{"compound": "VFeRhGa", "space_group": "F4̄3m", "method": "DFT-r2SCAN", "remark": "metallic, and in good metals electrons carry most of the heat", "Pugh's ductility index (B/G)": 2.55, "longitudinal speed of sound [km s⁻¹]": 5.78, "v_t [km s⁻¹]": 2.93, "v_m [km s⁻¹]": 3.29, "Debye temp. [K]": 416, "minimum lattice contribution to the thermal conductivity [W/m·K]": 1.2}
{"compound": "ZrTeSe4", "space_group": "P2/m", "method": "r²SCAN+rVV10", "vibrational free energy at 50 K [meV per atom]": 23, "vibrational free energy at 100 K [meV per atom]": 17, "vibrational free energy at 200 K [meV per atom]": -8, "vibrational free energy at 298 K [meV per atom]": -44, "vibrational free energy at 600 K [meV per atom]": -199, "vibrational free energy at 1000 K [meV per atom]": -464}
{"compound": "Na2S4O6·2H2O", "space_group": "C2", "system": "electrons", "method": "HSE06+SOC", "Seebeck coefficient α for a doping density of 1e+18/cm³ at 900 K [μV K⁻¹]": -732, "Seebeck coefficient α for a doping density of 1e+19/cm³ at 900 K [μV K⁻¹]": -533, "Seebeck coefficient α for a doping density of 1e+20/cm³ at 900 K [μV K⁻¹]": -333, "Seebeck coefficient α for a doping density of 1e+21/cm³ at 900 K [μV K⁻¹]": -122}
{"compound": "LaPdAuSn₂", "space_group": "P2₁/m", "method": "DFT-r2SCAN", "CIE L*": 77, "a* coordinate in CIELAB color space": 1, "CIELAB b*": 6, "C*": 6}
{"compound": "TiWNbC₃", "space_group": "P3m1", "method": "N12", "calculated band gap E_g [eV]": 0.0}
{"compound": "C₆H₁₄Mn₂N₂O₁₀P₂", "space_group": "P2₁/c", "experimental value": "volume = 9.28 Å³/atom (293 K, diffraction)", "method": "r²SCAN+rVV10", "mean atomic volume [A^3/atom]": 9}
{"compound": "AgRuF6", "space_group": "P-31c", "method": "DFT-HSE06", "calculated band gap E_g [eV]": 2.1}
{"compound": "Nb₄CuAl", "space_group": "I422", "method": "SevenNet-0 (machine-learned potential)", "bulk modulus B [GPa]": 169}
{"compound": "AuTi4N3", "space_group": "P63/mmc", "method": "DFT-r2SCAN", "average partial charge on gold by Bader partitioning [e]": -1.17, "average partial charge on titanium by Bader partitioning [e]": 1.69, "average partial charge on nitrogen by Bader partitioning [e]": -1.86}
{"compound": "K₃SnGe₂Br₉", "space_group": "P3̄m1", "method": "r²SCAN+rVV10", "mean atomic volume [A^3/atom]": 34}
{"compound": "Ca₂Cr₃O₈", "space_group": "P1̄", "method": "r²SCAN+U shifted to the HSE06 gap", "calculated optical absorption onset relative to E_g [eV]": 0.00, "optical absorption edge at 10 μm⁻¹ (direct transitions only) [eV]": 2.42, "direct absorption coefficient at 589 nm [per μm]": 0.00, "ideal solar cell efficiency for a 0.5 μm thick absorber with direct absorption only [%]": 20.0}
{"compound": "BaVMnP₂", "space_group": "I4̄m2", "method": "DFT-r2SCAN", "remark": "doubtful: the cells may be in different spin or electronic states, so their differences needn't come from the stated change", "density of states within about 0.2 eV of the Fermi energy [states/eV per atom]": 0.547, "spin polarization around the Fermi energy [%]": -29.40, "isotropic shear modulus μ (Hill approximation) [GPa]": 39.43, "VRH Young's modulus [GPa]": 98.93, "C11 [GPa]": 134.8, "C12 [GPa]": 35.36}